DFT results

GGA-PBEsol run on LiLa2NbO6 (P21/c, #14), +0.5% biaxial strain in the (001) plane finished: frequency of the lowest Γ-point optical mode (negative values denote imaginary frequencies) = 66.06 1/cm, mean clamped-ion dielectric constant = 5.015, long-wavelength index of refraction (isotropic average) = 2.240
HSE06 run on Ag2ZnSiSSe3 (Cm, #8), Cm order with 50% unlike pairs finished: energy difference ΔE with respect to the Cm arrangement having 67% dissimilar-atom pairs = -20.54 meV per atom
r²SCAN run on double perovskite NaLa2TaO6, at 300 K finished: cubic-to-harmonic force ratio in percent at classical thermal displacements = 16, 4ph percentage of the scattering rate of heat-carrying modes = 11, tunnelling contribution as a percentage of thermal conductivity = 19
r²SCAN+rVV10 run on NaAg2BiI6 (R3) finished: number of electrons in occupied 4d states per Ag atom = 9.9, centre of gravity of the occupied Ag 4d states with respect to the top of the valence band = -2.91 eV, number of electrons in occupied 6s states per Bi atom = 2.0, centre of gravity of the occupied Bi 6s states with respect to the top of the valence band = -10.81 eV, number of electrons in occupied 6p states per Bi atom = 2.3, number of electrons in occupied 5p states per I atom = 5.4
r²SCAN+SOC run on CrCoRh4Ga2 (P4/mmm) finished: orbital moment μL of Co for spins parallel to the c axis = 0.098 μB, mL(Co) with spins along the a direction = 0.098 μB
r²SCAN run on CeNiSn (P63/mmc) finished: bulk modulus B0 = 73 GPa
PET-OMAD-S (machine-learned potential) run on Sn5Ge4Pb3 (P3m1, #156) finished: ΔHf = 0.14 eV per atom
HSE06+SOC run on Lu2Ta2O7 (Fd-3m, #227) finished: 300 K conductivity-to-relaxation-time ratio (undoped) = 4.5 ×10¹⁸ per Ω m s, 600 K conductivity-to-relaxation-time ratio (undoped) = 8.4 ×10¹⁸ per Ω m s, 900 K conductivity-to-relaxation-time ratio (undoped) = 13 ×10¹⁸ per Ω m s
r²SCAN run on Nb2FePt (P4/mmm) finished: ΔHf = -0.26 eV per atom
r²SCAN+rVV10 with HSE06 band edges run on F-43m LuNiSb(110) on F-43m HfPdSn(110) finished: VBO (LuNiSb − HfPdSn) = 0.17 eV, CBO (LuNiSb − HfPdSn) = -0.07 eV
an optimally tuned hybrid (PBE-based) run on CsAlO2 (Fd-3m, #227) finished: optimally tuned short-range exact-exchange fraction = 32.4 %, Wannier spread Ω of the orbital used for tuning = 2.12 Å²
PET-MAD-S 1.6+D3(BJ) (machine-learned potential) run on ZnGa2SnN4 (I-42m) (remark: without LO-TO splitting) finished: ω_max(Γ) = 684 1/cm
r²SCAN+rVV10 run on bilayer with MoTeSe on top of WS2 finished: binding energy per unit area = 17.62 meV/Å^2, d_interlayer = 3.46 Å, interface dipole energy = 0.015 eV
r²SCAN run on BaCu2P4 (Fddd, #70), neutral Cu-site vacancy, Cu-rich finished: formation energy E_f = 0.68 eV
r²SCAN+U run on Fe2TiO5 (C2/c, #15) finished: magnetic moment = 0.00 μB/atom
HSE06 run on CuGeO3(100) (P21/c, #14), terminated by a half-occupied layer of O over a half-occupied layer of Ge, a half-occupied layer of O and O, from the bulk band edges finished: conduction band minimum below the vacuum level = 4.59 eV
GW (G0W0 from r²SCAN) run on SnSe2 (I-42d) finished: calculated band-gap energy = 2.47 eV; vs experiment: SnSe2 (P-3m1): band gap 1.05 eV (approximate value)
r²SCAN run on MgAg12Ga3 (P4/mmm) finished: volume per atom = 17.1 Å^3/atom
PET-OMAD-S+D3(BJ) (machine-learned potential) run on AgSbS16F6 (C2/c, #15), at 0.5 GPa finished: volume per atom = 19.2 Å^3/atom; vs experiment: AgSbS16F6 (C2/c) at ambient pressure: volume 21.92 Å³/atom (diffraction)
r²SCAN run on Ba2PtAg (P21/m, #11) finished: shear modulus G = 15.1 GPa, Young's modulus = 39.4 GPa, lateral contraction ratio ν = 0.31, theoretical density = 7.39 g cm⁻³, inverse volume compressibility = 33.7 GPa, universal anisotropy index A^U = 0.23
r²SCAN run on Sc3Rh4Ge (P4/mmm, #123) finished: C11 = 247 GPa, C12 = 108 GPa, C13 = 141 GPa, C33 = 219 GPa, C44 = 64.5 GPa, C66 = 27.5 GPa
PET-OMat-S (machine-learned potential) run on LiFePb2O6 (C2/c, #15) (remark: not the ground state) finished: volume per atom = 13.8 Å^3/atom
r²SCAN+rVV10 run on HfN(100) covered by LaOF(001) (remark: this method missed its lab check) finished: bulk static εzz of the film material (z along the film normal) = 10.7, clamped-ion bulk permittivity of the film material in the film thickness direction = 3.15
r²SCAN run on wurtzite BAs (P63mc) (remark: signs depend on the cell's orientation) finished: second-harmonic generation coefficient d33 = -10.3 pm/V, second-harmonic generation coefficient d31 = 4.91 pm/V